Computed values

formula	space group	case	measured	functional	remark	result
monolayer InSe on Ru(11-20)	-	-	-	r2SCAN+rVV10 with HSE06 band edges	the sheet didn't stay whole; this method failed a lab check: a barrier's change between two contacts, against spectra	Ec − EF at the interface 0.987 eV; EF − Ev at the interface 1.425 eV
Mg2Rh2P	P4/mbm	-	-	r2SCAN meta-GGA	-	imaginary part of the interband dielectric function at 3 eV 15; imaginary part of the interband dielectric function at 5 eV 6.8
KNaTe	Pnma	barium substituting for potassium, in the growth environment that most promotes this defect	-	r2SCAN+rVV10 with HSE06 band edges	further charges may be stable	formation energy at the VBM for charge state +1 -1.92 eV; formation energy at the VBM for charge state 0 0.92 eV
AuSn4InSb4	P2	ε = -1.5% along [001], all other strain components zero	-	rev-vdW-DF2	-	computed energy band gap 0.00 eV
tetragonal Mn3Ge	I4/mmm	-	Mn3Ge (hexagonal kagome, antiferromagnetic, P63/mmc): bulk modulus = 65.9 GPa (single crystal, 300 K, resonant ultrasound spectroscopy)	r2SCAN meta-GGA	-	bulk modulus K 122 GPa
ZrCo3B2	P6/mmm	-	-	r2SCAN meta-GGA	-	reflectivity (450 nm) 52 %; reflectivity (550 nm) 53 %; reflectivity (633 nm) 61 %; reflectivity (650 nm) 62 %
YAM (yttrium aluminum monoclinic)	-	(20-1) surface plane, top layer half a layer of AlO2, then half a layer of Y4O5, half a layer of AlO2 and AlO2	-	r2SCAN meta-GGA	-	E − E_VBM of occupied surface states 0.86 eV; unoccupied surface-state depth (Ec − Ess) 0.73 eV; mean tensile surface stress (τ11 + τ22)/2 0.9 N/m
Sc3Hf2Sb3	P6_3/mcm	-	-	r2SCAN meta-GGA	-	imaginary part of the interband dielectric function at 3 eV 11; imaginary part of the interband dielectric function at 5 eV 11
YTeCl	P4/nmm	-	-	vdW-DF2	-	bulk modulus K 57 GPa
Bi2Te2Se(0001) [R-3m]/tantalum(V) nitride (001) [Cmcm]	-	-	-	r2SCAN+rVV10	-	ideal work of separation (W_sep) 0.564 J m⁻²; minimum interfacial distance 2.97 Å
Fr2TlAsCl6	Fm-3m	-	-	r2SCAN+rVV10 shifted to the HSE06 gap	-	589 nm absorption coefficient due to k-conserving transitions 3.4 per μm; ideal solar cell efficiency for a 0.5 μm thick absorber with direct absorption only 23.7 %
Y3BiAs	Pnma	-	-	r2SCAN+rVV10	-	zz component of the Bi electric-field-gradient tensor in its principal axis system -20.5 ×10²¹ V/m²; η of the EFG at Bi 0.40; Bi quadrupolar coupling magnitude 209 MHz; maximum bismuth nuclear quadrupole resonance (NQR) frequency 34.4 MHz; zz component of the As electric-field-gradient tensor in its principal axis system 6.88 ×10²¹ V/m²; η of the EFG at As 0.16
Mg30NiAlO32	P4/mmm	-	-	r2SCAN+U	-	ΔE_hull 33 meV atom⁻¹; density 3.71 g/cm3
3R-CuRhO2	-	-	-	r2SCAN meta-GGA	-	pressure coefficient dω/dp of the highest optical phonon 4.6 cm-1/GPa; γi of the highest-frequency mode 1.16; minimum Grüneisen coefficient of vibrational modes with wavenumbers of at least 50 cm-1 -0.2; bulk modulus (K) 173 GPa
Sr5Zn2Bi5	C2/m	-	-	r2SCAN+rVV10	-	zz component of the Zn electric-field-gradient tensor in its principal axis system 5.02 ×10²¹ V/m²; η of the EFG at Zn 0.40; Zn quadrupolar coupling magnitude 14.8 MHz; maximum zinc nuclear quadrupole resonance (NQR) frequency 4.32 MHz
Sn4Se3S2	C2/m	-	-	r2SCAN+rVV10	-	CIELAB lightness 73; CIE 1976 a* coordinate -4; b* value -6; chroma (C*ab) 8
C11H16N2O6Zn	P1	-	-	r2SCAN+rVV10	-	density of states effective mass for electrons 9.4 m₀; effective DOS Nc (T = 300 K) 7.3e+20 per cm³; ΔE to next CB 0.37 eV; mh 5.7 m₀; effective hole mass for density of states calculations 8.4 m₀; Nv at 300 K 6.1e+20 per cm³
RbK2UF6	R3	-	-	r2SCAN+U shifted to the HSE06 gap	-	long-wavelength refractive index 1.46; optical dielectric constant 2.12; RI at 589 nm 1.48; Δn (long-wavelength limit) 0.003; Δn(589 nm) 0.007; E_onset (direct absorption, α = 1/μm) 3.34 eV
Na2UF8	I4/mmm	-	-	r2SCAN meta-GGA	-	minimum uranium–fluorine bond distance d_min 2.12 Å; minimum sodium–fluorine bond distance d_min 2.39 Å
C18H12N2O2	P-1	-	-	r2SCAN+rVV10	-	minimum carbon–hydrogen bond distance d_min 1.08 Å; minimum carbon–nitrogen bond distance d_min 1.32 Å; nearest-neighbour C–C distance 1.36 Å; minimum carbon–oxygen bond distance d_min 1.36 Å
MgSnTeO6	P-31c	temp. 300 K	-	r2SCAN meta-GGA	-	frequency at 50% cumulative lattice thermal conductivity 83 cm-1; frequency at 90% cumulative lattice thermal conductivity 192 cm-1
LiCeF4	I4_1/a	-	-	r2SCAN+U	-	valence-band separation Ev1 − Ev2 within the VBM spin channel 0.00 eV
khibinskite (K2ZrSi2O7)	-	-	density = 3.28 g/cm³ (monoclinic, single crystal, X-ray density, X-ray diffraction)	r2SCAN meta-GGA	-	density 3.32 g/cm3
double perovskite Sr2SmSbO6	-	oxygen-site vacancy, 4e site at (0.18, 0.03, 0.27), most favorable growth conditions for the defect	-	r2SCAN with HSE06 band edges	further charges may be stable	formation energy at the VBM for charge state +2 -3.88 eV; formation energy at the VBM for charge state +1 -1.08 eV; formation energy at the VBM for charge state 0 1.76 eV
CaAg6Ge2	P4/mmm	-2% biaxial strain parallel to (001)	-	GGA-PBEsol	-	volume per atom 18.2 Å³ per atom
Ca2Al3	Fdd2	-	-	r2SCAN meta-GGA	-	reflectivity (450 nm) 58 %; reflectivity (550 nm) 65 %; reflectivity (633 nm) 67 %; reflectivity (650 nm) 66 %
Al4SnSb2Te	I-42m	-	-	r2SCAN+rVV10	-	density 4.19 g/cm3; energy above the convex hull of competing phases 42 meV atom⁻¹; atomisation energy per atom 3.50 eV per atom
AgCrOF4	P-1	-	-	r2SCAN+U	-	stiffness coefficient c44 55.3 GPa; stiffness coefficient c55 22.3 GPa; stiffness coefficient c66 30.0 GPa; stiffness coefficient c14 -26.4 GPa; stiffness coefficient c15 6.1 GPa; stiffness coefficient c16 -5.9 GPa
Al4TiO8	C2/m	conduction electrons	-	r2SCAN with spin–orbit coupling	-	S at carrier concentration 1e+18 cm⁻³ and T = 300 K -703 uV/K; S at carrier concentration 1e+19 cm⁻³ and T = 300 K -505 uV/K; S at carrier concentration 1e+20 cm⁻³ and T = 300 K -306 uV/K; S at carrier concentration 1e+21 cm⁻³ and T = 300 K -99 uV/K
Sc2Pd6B	Fm-3m	-	-	SevenNet-0 (machine-learned potential)	-	vL (polycrystal) 4.649 km s⁻¹; transverse sound velocity vt of the polycrystalline aggregate 1.861 km s⁻¹; ΘD (elastic) 252.6 K
NiSnF4	P-1	-	-	r2SCAN+U	-	magnetic moment 0.00 μB/atom
Ti7TaN8	Fm-3m	-	-	r2SCAN meta-GGA	-	mean atoms-in-molecules (AIM) basin volume for Ti 7.8 Å^3; mean atoms-in-molecules (AIM) basin volume for Ta 10.3 Å^3; mean atoms-in-molecules (AIM) basin volume for N 11.2 Å^3